Task: estimate the r²SCAN result for double perovskite Ba2CaIrO6.
Answer: convex hull distance ΔE_hull 0.0 meV atom⁻¹, E_coh per atom 5.43 eV/atom, density 6.83 g/cm³ and SOC-corrected formation energy -2.401 eV/atom

Task: estimate the DD-RSH-CAM result for As on Te's site in CaTe2 in Pa-3.
Answer: (+3/+1) level relative to the valence band maximum 0.27 eV, (+3/+1) level's depth below the conduction band minimum 2.70 eV, (+1/0) level relative to the valence band maximum 1.21 eV, (+1/0) level's depth below the conduction band minimum 1.75 eV, (0/-1) level relative to the valence band maximum 1.33 eV and (0/-1) level's depth below the conduction band minimum 1.64 eV

Task: estimate the r2SCAN+rVV10 result for KMn2Cr3Te8 in C2/m, No. 12.
Answer: formation energy per atom -0.56 eV/atom

Task: estimate the GGA-PBEsol result for BaBi2Al2O7 in R32, No. 155 (ε_[0001] = -1%, uniaxial).
Answer: energy relative to the unstrained structure 0.511 meV atom⁻¹ and uniaxial stress (+ tensile, − compressive) -0.722 GPa

Task: estimate the r2SCAN+rVV10 with HSE06 band edges result for a nitrogen-on-sulfur substitution in PtS2 in R-3m, No. 166.
Answer: zero-phonon line (ZPL) for hole capture at q = -1 1.38 eV, lattice relaxation energy for hole capture by the -1 charge state 0.25 eV, mean phonon energy ħω for hole capture at q = -1 50 meV, lower bound on the electron–phonon coupling strength (Huang–Rhys S) for hole capture at defect charge -1 5.0, classical hole capture barrier from the configuration coordinate diagram (initial charge -1) 1.28 eV and emission peak energy for radiative hole capture in charge state -1 1.13 eV

Task: estimate the r²SCAN result for Cu2VO3(AsO4) in Cm, No. 8.
Answer: effective mass of conduction electrons along a direction inclined 11° to the reciprocal lattice vector a* 4.8 m0 and electron effective mass me* at 11° from c 6.0 m0

Task: estimate the r2SCAN with HSE06 band edges result for the Pt2Si/InGaP2(110) metal-semiconductor junction (remark: this method failed a lab check: a barrier's change between two contacts on one III–V crystal; this method failed a lab check: a barrier's change between two nitrides or other such compounds on Si or Ge).
Answer: electron barrier height 0.97 eV and hole barrier height 0.76 eV

Q: What does r2SCAN0 give for ν-DyBO3 in P-1, No. 2?
A: The optical dielectric constant is 3.15, the wavenumber of the lowest optical phonon at the Γ point is 82 cm⁻¹ and the highest zone-centre phonon wavenumber with the longitudinal-optical (LO) correction is 1532 cm⁻¹.

Q: What does DD-RSH-CAM give for O vacancy in Mg2CdZnO4 in I-42m (remark: further charges may be stable)?
A: The (+2/+1) level relative to the valence band maximum is 2.76 eV, the (+2/+1) level's depth below the conduction band minimum is 1.80 eV, the (+1/0) level relative to the valence band maximum is 3.04 eV and the (+1/0) level's depth below the conduction band minimum is 1.52 eV.

When AlAs (F-43m) is measured, the volume is 22.67 Å³/atom (diffraction).
Q: What does self-consistent phonons (a learned potential corrected by r2SCAN, on DFT's structure as the potential relaxed it when warm) give for AlAs (temperature: 300)?
A: The static frequency of the softest supercell mode at 300 K from SCPH with an r2SCAN-corrected MLIP is 55 cm⁻¹, the static frequency of the softest cell-doubling mode at 300 K (SCPH, r2SCAN-corrected potential) is 78 cm⁻¹, the lowest static optical phonon frequency at Γ (SCPH, r²SCAN-corrected potential, 300 K) is 349 cm⁻¹, the lowest optical ω_static(Γ), if polar (SCPH, 300 K, r2SCAN-corrected MLP) is 349 cm⁻¹, the anharmonicity measure σ including zero-point motion at 300 K from SCPH with an r2SCAN-corrected potential is 0.17 and the volume at 300 K from SCPH with an r2SCAN-corrected machine-learned potential is 23.03 Å³ per atom.

Task: estimate the r2SCAN+rVV10 result for the NiAl(110)/C49-structured TiSi2(111) interface (remark: this method failed its lab check).
Answer: interfacial cleavage energy 2.56 J/m², work of adhesion (lesser of the work of separation and twice the metal surface energy) 2.56 J/m² and equilibrium wetting angle θeq 74 deg

Q: What does HSE give for Cm(OH)3 in P63/m?
A: The calculated minimum vertical gap between the valence and conduction bands is 5.08 eV and the calculated SOC-corrected band gap is 4.29 eV.